First-principles data

| formula | symmetry | case | theory | remark | result | lab value |
|---|---|---|---|---|---|---|
| Mg2Si | #225 | - | DFT (r2SCAN) | - | modulus of rigidity 51.1 GPa; Young's modulus (Y) 119 GPa; Poisson's ratio 0.16; volumetric mass density 2.00 g/cm3; bulk modulus 58.2 GPa; universal anisotropy 0.00 | shear modulus 47.6 GPa (single crystal, isotropic average of measured single-crystal elastic constants), Young's modulus 110 GPa (resonant ultrasound), Poisson's ratio 0.18, density 2 g/cm³ (300 K, X-ray), bulk modulus 55 GPa (Voigt average from measured stiffnesses) |
| Eu2Pd3 | #71 | - | hybrid DFT (HSE06) | - | enthalpy of formation -0.76 eV/atom | - |
| CaV3O8 | P21/m | - | DFT (r2SCAN) | - | enthalpy of formation -2.74 eV/atom | - |
| MoW3 | #71 | on the lattice of TaW3 | hybrid DFT (HSE06) | - | D(E) averaged from about 0.2 eV below to about 0.2 eV above E_F 0.345 states/eV per atom; average electron speed at the Fermi level 8.318 10⁵ m/s | - |
| ScAl3C3 | #194 | - | r²SCAN shifted to the HSE06 gap | - | theoretical E_onset − E_g 1.57 eV; threshold energy for direct absorption of 10 per micrometer 2.59 eV; direct contribution to the absorption coefficient at 589 nm 0.00 per μm; theoretical maximum power conversion efficiency of a 0.5 μm thick solar cell from direct absorption 3.3 % | - |
| SrTiO3(100) grown on Y3TaO7(010) | - | - | r²SCAN+rVV10 | - | ideal work of separation 1.65 J/m²; closest atomic contact across the interface 1.78 Å; interface dipole potential 0.265 eV | - |
| 4H-SiC | P63mc | Zn on C's site, site 2b at 1/3 2/3 0.44 | r²SCAN with HSE06 band edges | further charges may be stable | full width at half maximum of the emission band at room temperature for hole capture at charge 0 0.41 eV | - |
| Hf2IrSi2 | #71 | - | DFT (r2SCAN) | - | softest optical mode frequency at q = 0 (negative if unstable) 117.2 cm⁻¹ | - |
| La2Cu3Ga4Al | #115 | - | DFT (r2SCAN) | - | density of states at the Fermi level 0.39 per eV per atom | - |
| Imm2 Cu2SnTe3(010) on Pm-3m RbCaF3(110), fit 4 | - | - | r²SCAN+rVV10 | - | closest atomic contact across the interface 2.06 Å; interface dipole potential 0.426 eV | - |
| Ga4AlN5 | #119 | - | DFT (PBEsol) | without LO-TO splitting | highest phonon wavenumber at q = 0 (without LO–TO splitting) 760 cm⁻¹ | - |
| SrCuAs | P63/mmc | Cu on Sr's site | DD-RSH-CAM | - | (-1/0) level relative to the valence band maximum 0.00 eV; (-1/0) level's depth below the conduction band minimum 0.64 eV | - |
| CrMo2Se2S4 | #160 | - | r²SCAN+rVV10 | - | ΔE_hull 62 meV per atom; cohesive energy (E_coh) 4.55 eV/atom; volumetric mass density 5.24 g/cm3 | - |
| TlMoF6 | #12 | - | r²SCAN+U | - | density of states effective mass for electrons 14 mₑ; effective density of states in the conduction band at room temperature 1.3e+21 cm^-3; ΔE to next CB (same spin) 0.01 eV; separation between the spin-up and spin-down conduction band minima 0.54 eV; m_h* 4.0 mₑ; density of states effective mass of holes 5.1 mₑ | - |
| La2MgSnO6 | #14 | - | DFT (r2SCAN) | - | mean sound velocity (Debye average) 3.81 km/s; max. P-wave velocity V_P over all directions 6.43 km/s; minimum sound velocity over all directions 3.18 km/s; Z_ac (polycrystalline) 40.7 MRayl; Cahill minimum thermal conductivity κ_min at room temperature 1.11 W/(m·K) | - |
| La2MoO5(211) surface | #87 | 4 O termination above MoO, from the bulk band edges | hybrid DFT (HSE06) | - | E_vac − E_CBM 3.58 eV | - |